DFT results

With GGA-PBEsol, we obtain for Zr6Zn2AlIn3 in #107 a frequency of the lowest Γ-point optical mode (negative values denote imaginary frequencies) of 79.60 cm⁻¹. With r²SCAN, we obtain for GaN in R3m (at 7.5 GPa) a frequency of the lowest Γ-point optical mode (negative values denote imaginary frequencies) of 89.62 cm⁻¹, a mean high-frequency relative permittivity of 5.324, an orientationally averaged refractive index in the long-wavelength limit of 2.308 and an extraordinary minus ordinary refractive index of 0.015. As measured, GaN (P63mc) at ambient pressure has an electronic permittivity of 5.35. As measured, GaN (hexagonal, P63mc) at ambient pressure has a refractive index of 2.4. With r2SCAN+D3(BJ), we obtain for HfSn2S4Se2 in #8 a frequency of the lowest Γ-point optical mode (negative values denote imaginary frequencies) of 43.81 cm⁻¹. Calculations on YCuMnGe2 in #119 (-1.5% strain applied along the [110] axis) with MACE-MPA-0 (machine-learned potential) yield a frequency of the lowest Γ-point optical mode (negative values denote imaginary frequencies) of 96.98 cm⁻¹. Calculations on YNbP2 in #166 with GGA-PBEsol yield a frequency of the lowest Γ-point optical mode (negative values denote imaginary frequencies) of 136.8 cm⁻¹. With PET-MAD-S 1.6+D3(BJ) (machine-learned potential), we obtain for ordered In0.5Al0.5Cl3 in #5 a frequency of the lowest Γ-point optical mode (negative values denote imaginary frequencies) of 83.09 cm⁻¹. Calculations on K2MgSiS4 in #121 with GGA-PBEsol yield a frequency of the lowest Γ-point optical mode (negative values denote imaginary frequencies) of 87.34 cm⁻¹. Calculations on MnNi3Ga2 in #164 (biaxially strained by -1.5% in the (0001) plane) with r²SCAN yield a frequency of the lowest Γ-point optical mode (negative values denote imaginary frequencies) of 89.54 cm⁻¹. With GGA-PBEsol, we obtain for HfIrRhNi in #47 a frequency of the lowest Γ-point optical mode (negative values denote imaginary frequencies) of 124.3 cm⁻¹, a total EPC strength λ of 0.309 and a conduction-electron mean free path at 300 K of 7.130 nm. With MACE-MPA-0 (machine-learned potential), we obtain for PdCo6Au2In3 in #156 (remark: doubtful: it relaxed to a cell whose proportions differ from the given one's by over 8%) a frequency of the lowest Γ-point optical mode (negative values denote imaginary frequencies) of 34.23 cm⁻¹. With Stillinger-Weber (force field), we obtain for Cd3HgSTe3 in #6 a frequency of the lowest Γ-point optical mode (negative values denote imaginary frequencies) of 47.17 cm⁻¹. Calculations on Ti3MoAl2C2 in #156 with PET-OMat-S (machine-learned potential) yield a frequency of the lowest Γ-point optical mode (negative values denote imaginary frequencies) of 90.31 cm⁻¹. With vdW-DF2, we obtain for KGaC2O6 in R-3 a frequency of the lowest Γ-point optical mode (negative values denote imaginary frequencies) of 125.8 cm⁻¹. With WC, we obtain for CdGaAsS in #160 a frequency of the lowest Γ-point optical mode (negative values denote imaginary frequencies) of 49.44 cm⁻¹. Calculations on ScRh2NiB in #123 (biaxially strained by +1.5% in the (110) plane) with GGA-PBEsol yield a frequency of the lowest Γ-point optical mode (negative values denote imaginary frequencies) of 102.6 cm⁻¹. With GGA-PBEsol, we obtain for wurtzite zinc(II) oxide in #186 (strained +4.5% in shear between [0001] and [11-20]) a frequency of the lowest Γ-point optical mode (negative values denote imaginary frequencies) of 91.51 cm⁻¹, an average κL at 300 K of 45.59 W/mK, a lattice thermal conductivity perpendicular to the c axis at 300 K of 43.73 W/mK, a c-axis lattice thermal conductivity at 300 K of 49.30 W/mK and a κl,avg (300 K, no isotope scattering) of 50.59 W/mK. Experiment gives unstrained ZnO (P63mc) a thermal conductivity of 55 W/(m K) (along c, 295 K, time-domain thermoreflectance). Experiment gives unstrained ZnO (wurtzite, P63mc) a thermal conductivity of 0.54 W/(cm K), or 54 W/(m K) (approximate value) and a thermal conductivity of 60 W/(m K) (in the basal plane). With PET-OMat-S (machine-learned potential), we obtain for Hg2Zn3S2Te3 in #160 (biaxially strained by -1% in the (10-10) plane) a frequency of the lowest Γ-point optical mode (negative values denote imaginary frequencies) of 13.16 cm⁻¹. Calculations on Cs4CrSe4 in #121 with MACE-MPA-0+D3(BJ) (machine-learned potential) yield a frequency of the lowest Γ-point optical mode (negative values denote imaginary frequencies) of 30.12 cm⁻¹. With GGA-PBEsol, we obtain for corundum-type indium(III) sulfide (P = 4 GPa) a frequency of the lowest Γ-point optical mode (negative values denote imaginary frequencies) of 61.88 cm⁻¹. With PET-OMat-S (machine-learned potential), we obtain for Sc4GaAs5 in Imm2 a frequency of the lowest Γ-point optical mode (negative values denote imaginary frequencies) of 33.13 cm⁻¹. Calculations on beta-tellurium trioxide (+3% strain applied along the [0001] axis) with GGA-PBEsol yield a frequency of the lowest Γ-point optical mode (negative values denote imaginary frequencies) of 189.9 cm⁻¹, an average κL at 300 K of 46.40 W/mK, a lattice thermal conductivity perpendicular to the c axis at 300 K of 38.87 W/mK, a c-axis lattice thermal conductivity at 300 K of 61.48 W/mK and a κl,avg (300 K, no isotope scattering) of 47.99 W/mK. With HISS, we obtain for Mn3Pb in Pm-3m (remark: not the ground state) a frequency of the lowest Γ-point optical mode (negative values denote imaginary frequencies) of 111.1 cm⁻¹. With GGA-PBEsol, we obtain for SiO2 (silicon dioxide) in #182 (under uniaxial strain of +2.4% in the [0001] direction, other dimensions fixed) a frequency of the lowest Γ-point optical mode (negative values denote imaginary frequencies) of 41.17 cm⁻¹. Calculations on SnGeSi4 in Imm2 (at 2 GPa) with r²SCAN yield a frequency of the lowest Γ-point optical mode (negative values denote imaginary frequencies) of 79.57 cm⁻¹, an average κL at 300 K of 56.51 W/mK and a κl,avg (300 K, no isotope scattering) of 64.73 W/mK.